{"compound": "ordered Cs1.5Li1.5As", "space_group": "R-3m", "method": "GW (G₀W₀@PBEsol)", "computed band gap [eV]": 1.88}
{"compound": "hexagonal iron germanide", "method": "MACE-MPA-0 (a learned potential that was trained on PBE), at its own relaxed structure and not DFT's", "formation energy [eV per atom]": -0.13}
{"compound": "L12 Ir3Nb", "method": "HSE06 hybrid DFT", "density of states within about 0.4 eV of the Fermi level [states/eV per atom]": 0.251}
{"compound": "zinc selenite", "space_group": "Pbca", "method": "HSE06 hybrid DFT", "volume [Å³ per atom]": 13.8, "expt.": "volume = 13.40 Å³/atom (diffraction)"}
{"compound": "hafnium oxide", "space_group": "Pca21", "system": "Ta–H complex (Ta(Hf)–H(i))", "method": "PBE0", "remark": "some electrons of Ta_Hf–H_i(-5) may be the host's own", "transition level above valence band (-3/-5) [eV]": 5.99}
{"compound": "ordered Cs2K0.5Li0.5GaF6", "space_group": "R-3m", "method": "r2SCAN meta-GGA", "rms displacement along one axis at 0 K (Cs) [Å]": 0.047, "rms displacement along one axis at 0 K (K) [Å]": 0.055, "rms displacement along one axis at 0 K (Li) [Å]": 0.091, "rms displacement along one axis at 0 K (Ga) [Å]": 0.041, "rms displacement along one axis at 0 K (F) [Å]": 0.070}
{"compound": "Ag3SnCl8", "space_group": "C222", "method": "r2SCAN+rVV10", "mean on site force constant (Ag) [N/m]": 61, "mean on site force constant (Sn) [N/m]": 223, "mean on site force constant (Cl) [N/m]": 70}
{"compound": "Ni4Mg3Ge4", "space_group": "Immm", "method": "r2SCAN meta-GGA", "unscreened plasma energy of free electrons [eV]": 4.62, "least unscreened plasma energy over polarisations [eV]": 4.13, "lowest plasmon [eV]": 16.90, "plasmonic quality −ε1/ε2 at 633 nm": 0.01, "sunlight absorbed by an opaque piece [%]": 42, "daylight through a 10 nm film [%]": 26}